First-principles data

GGA-PBEsol gives Na4Ag2PSb [Amm2] a hole eff. mass (directional harmonic avg.) of 0.405 m_0, a VRH shear modulus G of 16.51 GPa, an isotropic Young's modulus in the Voigt–Reuss–Hill (VRH) scheme of 41.88 GPa, a ν$_{H}$ of 0.268 and a longitudinal sound velocity v$_{l}$ (polycrystalline) of 3.577 km s⁻¹.
DFT-LDA gives Bi2O2Se [I4/mmm] (+2.25% shear strain between [001] and [100]) (remark: doubtful) a hole eff. mass (directional harmonic avg.) of 0.467 m_0. Measurements on unstrained Bi2O2Se (I4/mmm) find a hole mass of 0.3 m_e (single crystal, transverse, ARPES).
rVV10 gives orthorhombic CH$_{2}$ClI [Pna2$_{1}$] (at a pressure of 2 GPa) a hole eff. mass (directional harmonic avg.) of 2.335 m_0.
GGA-PBEsol predicts that CuAgSc2S3Te [Cm] (remark: doubtful) has a hole eff. mass (directional harmonic avg.) of 0.794 m_0.
r²SCAN+D3(BJ) gives triclinic C$_{7}$H$_{3}$ClN$_{2}$O$_{2}$ [P$\bar{1}$] (under biaxial strain of +2.25% in the (001) plane, other dimensions fixed) a hole eff. mass (directional harmonic avg.) of 3.755 m_0, a strain energy per atom of 0.755 meV atom⁻¹ and a mean biaxial stress (tension positive) of 0.414 GPa.
optB88-vdW gives tetragonal InLiS$_{2}$ [I4/mcm] a hole eff. mass (directional harmonic avg.) of 0.770 m_0.
r²SCAN gives orthorhombic HfAg$_{2}$Se$_{3}$ [Imm2] a hole eff. mass (directional harmonic avg.) of 0.559 m_0.
GGA-PBEsol gives Sn3As4 [P-43m] a hole eff. mass (directional harmonic avg.) of 0.354 m_0.
vdW-DF2 gives rhombohedral P$_{2}$Te$_{2}$S [R$\bar{3}$m] a hole eff. mass (directional harmonic avg.) of 0.380 m_0, a VRH shear modulus G of 16.35 GPa, an isotropic Young's modulus in the Voigt–Reuss–Hill (VRH) scheme of 41.02 GPa, a C$_{11}$ of 88.43 GPa, a C$_{12}$ of 17.50 GPa and a C$_{13}$ of 11.94 GPa.
optPBE-vdW gives rhombohedral InZnSbTe [R3m] (in the unit cell of ZnInAsTe) (remark: doubtful: the gap is so narrow that the bands may be inverted) a hole eff. mass (directional harmonic avg.) of 0.078 m_0.
r²SCAN-L predicts that BeHgMg2S4 [R3m] has a hole eff. mass (directional harmonic avg.) of 0.601 m_0.
GGA-PBEsol gives Na2BiOF5 [I4mm] (remark: doubtful) a hole eff. mass (directional harmonic avg.) of 5.139 m_0.
GLLB-SC predicts that rhombohedral Ca$_{2}$PBr [R$\bar{3}$m] has a hole eff. mass (directional harmonic avg.) of 0.827 m_0.
rVV10 predicts that a nanosheet of orthorhombic InSn$_{2}$SbTe$_{5}$ [Cmc2$_{1}$] (2L) (remark: doubtful) has a hole eff. mass (directional harmonic avg.) of 0.180 m_0.
GGA-PBEsol predicts that tetragonal Rb$_{2}$AsI$_{5}$ [I4mm] has a hole eff. mass (directional harmonic avg.) of 1.089 m_0.
DFT-LDA predicts that tetragonal MoBaO$_{4}$ [I4$_{1}$/amd] (remark: doubtful) has a hole eff. mass (directional harmonic avg.) of 2.510 m_0.
DFT-LDA gives cubic Rb$_{2}$SeCl$_{6}$ [Fm$\bar{3}$m] a hole eff. mass (directional harmonic avg.) of 2.381 m_0.
r²SCAN+D3(BJ) gives monoclinic C$_{4}$H$_{3}$BrN$_{2}$ [P2$_{1}$/c] a hole eff. mass (directional harmonic avg.) of 1.868 m_0.
vdW-DF-cx gives monoclinic SnCdGeO$_{5}$ [C2/c] (remark: doubtful) a hole eff. mass (directional harmonic avg.) of 3.631 m_0.
mBEEF gives a nanosheet of monoclinic Hf$_{3}$S$_{2}$Se$_{2}$Te$_{2}$ [C2] (1-layer slab) a hole eff. mass (directional harmonic avg.) of 0.216 m_0.
AK13 gives tetragonal Ga$_{3}$CuP$_{2}$S$_{2}$ [P$\bar{4}$m2] a hole eff. mass (directional harmonic avg.) of 0.719 m_0.
DFT-LDA predicts that monoclinic ordered Rb$_{0.2}$K$_{0.8}$F [C2/m] (remark: doubtful) has a hole eff. mass (directional harmonic avg.) of 2.619 m_0.
GGA-PBEsol gives rhombohedral Li$_{6}$KPO$_{6}$ [R$\bar{3}$m] a hole eff. mass (directional harmonic avg.) of 1.713 m_0, a VRH shear modulus G of 67.87 GPa, an isotropic Young's modulus in the Voigt–Reuss–Hill (VRH) scheme of 167.8 GPa, a C$_{11}$ of 194.8 GPa and a C$_{12}$ of 69.22 GPa.
rVV10 gives monoclinic C$_{4}$H$_{3}$RuO$_{4}$P [Cc] (remark: doubtful) a hole eff. mass (directional harmonic avg.) of 5.746 m_0.